Mg4ZnO5 (I4/m), (001) in-plane biaxial strain of -1%
functional: DFT-PBEsol
volume per atom: 9.3 Å³/atom

D022 VNi3 (I4/mmm)
functional: DFT-PBEsol
density of states N(E) averaged over approximately EF ± 0.2 eV: 0.659 states/eV per atom
average Fermi velocity: 2.743 10⁵ m/s
free-carrier plasma energy averaged over all directions: 3.873 eV
in-plane Drude plasma frequency: 3.910 eV
intraband plasma frequency ωp (E ∥ c): 3.796 eV
(ρλ)_avg over directions: 11.63 10⁻¹⁶ Ω m²

CaZn5 (P6/mmm)
functional: DFT (r2SCAN)
phonon-limited resistivity at 300 K along the most conductive direction (r2SCAN): 9.42 μΩ cm
r2SCAN electrical resistivity anisotropy ratio (max/min): 1.52
Ziman resistivity ρe-ph at T = 77 K: 2.24 μΩ cm
temperature coefficient of the phonon-limited resistivity at 300 K in r2SCAN: 0.35 % per K
τ_Drude (300 K, r2SCAN): 10.1 fs
unscreened plasma frequency ωp from the r²SCAN functional: 6.30 eV

In2AlP2As (I-4m2)
functional: DFT (LDA)
electron effective mass: 0.08 m_e

Ce2Co2In (P4/mbm)
functional: DFT (r2SCAN)
density: 8.46 g/cm³
crystal binding energy relative to isolated atoms: 4.16 eV/atom
electronic density of states at the Fermi level N(EF): 0.98 per eV per atom

Al2GaN3 (Immm)
functional: DFT (r2SCAN)
volume per atom: 8.6 Å³/atom

SbSI (Pnma), neutral vacant Sb site (Va_Sb), 24-atom cell, μi = μi(pure element)
functional: rSCAN
remark: doubtful: it includes the strain energy of another functional's geometry
formation energy E_f: 3.68 eV

CeVO4 (I41/a)
functional: DFT (r2SCAN)
calculated direct gap Eg^dir: 0.37 eV
measured: CeVO4 (I41/amd): band gap 1.8 eV (powder, diffuse reflectance)

CuWAl6 (P4/mmm)
functional: DFT-PBEsol
density of states N(E) averaged over approximately EF ± 0.2 eV: 0.639 states/eV per atom
Voigt–Reuss–Hill shear modulus: 27.62 GPa
E_VRH: 76.96 GPa
elastic stiffness constant C11: 160.3 GPa
elastic stiffness constant C12: 118.3 GPa
elastic stiffness constant C13: 85.33 GPa

ZrGeO4 (I4_1/a)
functional: evGW0 from r2SCAN
lowest direct quasiparticle bandgap at the evGW₀ level: 6.77 eV

SnGeO3 (R-3)
functional: DFT (r2SCAN)
mh* along the heaviest direction: 0.69 m_e
valence-band DOS effective mass: 0.57 m_e
energy separation to the next band at the valence band maximum: 2.33 eV
smallest energy separation to the next band among states near the valence band maximum: 2.15 eV
mean in-plane effective mass of holes mh*: 0.69 m_e

Sb4Se3Te3 (P-1), nanosheet, 2 monolayers
functional: PBE+D3(BJ)
cleaving energy: 0.42 J/m2

CuScO2 (R-3m), on the lattice of CuGaO2
functional: DFT-PBEsol
elastic stiffness constant C11: 313.0 GPa
elastic stiffness constant C12: 152.6 GPa
elastic stiffness constant C13: 191.2 GPa
elastic stiffness constant C33: 597.6 GPa
elastic stiffness constant C44: -3.12 GPa

zinc-blende InP
functional: DFT-PBEsol
average lattice thermal conductivity at 300 K: 66.46 W/(m K)
average κL at 300 K (isotopically pure): 67.20 W/(m K)
measured: thermal conductivity 68 W/(m K) (300 K, handbook value)

AlCu (P6_3/mmc)
functional: MACE-MPA-0 (machine-learned potential)
elastic stiffness constant C44: 54.21 GPa
Hill-averaged Poisson ratio: 0.307
vL (polycrystal): 5.857 km/s
polycrystalline shear wave velocity: 3.090 km/s
Debye temperature from elastic wave velocities: 431.8 K

IrI3 (C2/m)
functional: r2SCAN, of the electrons alone
birefringence magnitude: 0.439
RI: 2.641

Al2AsSb (P-4m2)
functional: PBE+D3(BJ)
volume per atom: 25.8 Å³/atom

beta-Sn, pressurized to 1.5 GPa
functional: PET-MAD-S 1.6 (machine-learned potential)
lowest q = 0 optical phonon frequency ν_opt (minus sign if imaginary): 40.46 cm^-1

LiVMoO6 (Cm)
functional: hybrid DFT (HSE06)
calculated direct gap Eg^dir: 4.21 eV

Ga3AlP4 (I-42m)
functional: DFT (LDA)
volume per atom: 20.1 Å³/atom

LuPtZn (Pnma), wavelength: 633, thickness: 10
functional: PBEsol, for the best-conducting or the mean polarisation
remark: above a zero of ε1 at 3.24 eV that is too damped to count
energy of the lowest-lying plasmon mode for the most conducting or the mean polarization: 14.26 eV

LiAlTiO4 (Imma)
functional: DFT (r2SCAN)
volume per atom: 9.8 Å³/atom

ZnAlSbSe (Pmn21)
functional: hybrid DFT (HSE06)
formation energy: -0.56 eV/atom

rock-salt AgCl (Fm-3m), at 4 GPa
functional: PET-OMAD-S (machine-learned potential)
remark: without LO-TO splitting
top zone-centre optical mode: 145 cm^-1
measured: AgCl (Fm-3m) at ambient pressure: highest zone-centre phonon 105 cm⁻¹ (290 K, far-infrared reflection)

UNTe (P4/nmm)
functional: DFT (r2SCAN)
density: 9.60 g/cm³
crystal binding energy relative to isolated atoms: 5.62 eV/atom
electronic density of states at the Fermi level N(EF): 0.547 per eV per atom
measured: density 10.24 g/cm³ (PbFCl type, measured directly, not X-ray density, direct density measurement)

Zr9Pb2C8 (R-3m)
functional: DFT (r2SCAN)
formation energy: -0.88 eV/atom

IrSi3P3 (Cm)
functional: DFT (r2SCAN)
density: 5.25 g/cm³
E_hull (compound itself excluded from the hull): -106 meV/atom
crystal binding energy relative to isolated atoms: 5.00 eV/atom

B4 MgSe
functional: DFT (LDA)
calculated direct gap Eg,dir: 2.398 eV
measured: MgSe (zinc blende, F-43m): band gap 4.05 eV (300 K)

Zn-doped GaAs (10^19.3 cm⁻³) grown at 480 °C with an anion share of 0.7
functional: r2SCAN
log₁₀ of the free-hole density nh in cm⁻³: 19.30
acceptor transition level relative to the VBM: 0.0222 eV
supersaturation of the dopant: -0.365 eV

K2Ga2As2O7 (R-3m)
functional: DFT (r2SCAN)
calculated band gap Eg: 4.65 eV

In2PAs (I-42d)
functional: DFT-PBEsol
elastic stiffness constant C44: 39.01 GPa
Hill-averaged Poisson ratio: 0.293
Vickers hardness (empirical model): 4.403 GPa
vL (polycrystal): 4.374 km/s
polycrystalline shear wave velocity: 2.367 km/s
Debye temperature from elastic wave velocities: 262.9 K

PdPtF8 (C2)
functional: DFT (r2SCAN)
density: 5.97 g/cm³
E_hull (compound itself excluded from the hull): -8 meV/atom
crystal binding energy relative to isolated atoms: 3.09 eV/atom